Simulation summary

r²SCAN+U run on Ni9O8(O2) in P-3m1, No. 164 finished: ρ = 6.55 g/cm^3
r²SCAN run on Li2BeH4 (lithium tetrahydroberyllate) in Fd-3m, No. 227 finished: atomic volume = 7.4 A^3/atom [measured: Li2BeH4 (P21/c): volume 8.76 Å³/atom (293 K, diffraction)]
HSE06 run on Y4CdBr12 in C2/m finished: theoretical direct gap E_g^dir = 1.05 eV
PBEsol run on In2AlN3 in P-3m1 finished: formation energy = -0.26 eV/atom